Task: estimate the r2SCAN+U result for VCaSrF6 (P-31c).
Answer: V local moment 2.28 μB

Task: estimate the r²SCAN result for Ga2ZnIrSr (P4/mmm).
Answer: Sr local moment 0.06 μB and Ir local moment 0.10 μB

Q: What does r2SCAN+U give for NaLiMnCO7P (P2_1)?
A: The Mn local moment is 3.36 μB.

Q: What does r2SCAN+rVV10 give for Cs2Np2Se5 (Cmce)?
A: The Np local moment is 3.13 μB.

Q: What does r²SCAN give for Ir8Rh2Mn (C2/m)?
A: The Mn local moment is 3.43 μB and the Rh local moment is -0.18 μB.

Task: estimate the r²SCAN result for Ru3MoY2 (R-3m).
Answer: Y local moment -0.03 μB, Mo local moment -0.04 μB and Ru local moment 0.31 μB

Q: What does r2SCAN+U give for FePbO3 (R-3)?
A: The Pb local moment is -0.09 μB and the Fe local moment is 3.92 μB.
Measurements on FePbO3 (charge-ordered orthorhombic perovskite superstructure, Cmcm) find an ordered moment of 3.8 μB (for Fe, 2 K, neutron powder diffraction).

Task: estimate the r²SCAN result for Cr5W4V (P4/mmm).
Answer: V local moment -1.09 μB

Task: estimate the r²SCAN result for MnAgBaSe3 (P2_1/m).
Answer: Mn local moment 3.99 μB

Task: estimate the r²SCAN result for Ni4PtZn3 (Pmma).
Answer: Pt local moment 0.07 μB

Q: What does r²SCAN give for GaFe4Cr (Imma)?
A: The Cr local moment is -2.49 μB and the Ga local moment is -0.07 μB.

Task: estimate the r²SCAN result for orthorhombic MnFeP (Pnma).
Answer: Mn local moment 3.33 μB, Fe local moment 0.77 μB and P local moment -0.07 μB
Experimentally, MnFeP (Pnma) has an ordered moment of 2.6 μB (for Mn) and an ordered moment of 0.5 μB (for Fe).

Task: estimate the r2SCAN+U result for Ni3Mn2CrP6O24 (P1).
Answer: Cr local moment 1.80 μB

Task: estimate the r2SCAN+U result for double perovskite Ca2FeOsO6 (P21/c).
Answer: Fe local moment 3.93 μB and Os local moment -1.27 μB

Q: What does r²SCAN give for Ni2SrBaP2 (P-3m1)?
A: The Ni local moment is 0.10 μB.

Task: estimate the r2SCAN+rVV10 result for MnNa2Te3 (C2/m).
Answer: Mn local moment 3.71 μB